Laboratory data

[experimental] NiTe2 (CdI2 type (C6), P-3m1, Z = 1): cell volume = 68.39 Å³, or 22.80 Å³ per atom
[experimental] Sb (trigonal, R-3m, hexagonal axes, 6 atoms per cell): cell volume = 181.1 Å³, or 30.18 Å³ per atom
[experimental] LiAg2Sn (Fm-3m, Z = 4, 293 K, diffraction): cell volume = 286.5 Å³, or 17.90 Å³ per atom
[experimental] ErV6Sn6 (P6/mmm, 13 atoms per cell, single crystal, 295 K, single-crystal X-ray diffraction): cell volume = 241.4 Å³, or 18.57 Å³ per atom
[experimental] Ba (bcc, Im-3m, 2 atoms per cell): cell volume = 126.1 Å³, or 63.06 Å³ per atom
[experimental] CuC6N14H10Cl2 (P21/c, Z = 2, 293 K, diffraction): cell volume = 754 Å³, or 11.42 Å³ per atom
[experimental] CeI2O6F2 (Pna21, 44 atoms per cell, 100 K, diffraction): cell volume = 646.4 Å³, or 14.69 Å³ per atom
[experimental] InTm3C (cubic antiperovskite, Pm-3m, 5 atoms per cell): cell volume = 110.9 Å³, or 22.19 Å³ per atom
[experimental] C11H7Cl2NS (P21, Z = 2, 294 K, diffraction): cell volume = 551.2 Å³, or 12.53 Å³ per atom
[experimental] SiO2 (quartz, P3121, Z = 3): cell volume = 112.1 Å³, or 12.45 Å³ per atom
[experimental] C7H5O5 (P-1, Z = 2, 100 K, diffraction): cell volume = 308.7 Å³, or 9.08 Å³ per atom
[experimental] CrGe (P213, 8 atoms per cell, single crystal, powder X-ray diffraction): cell volume = 110.3 Å³, or 13.79 Å³ per atom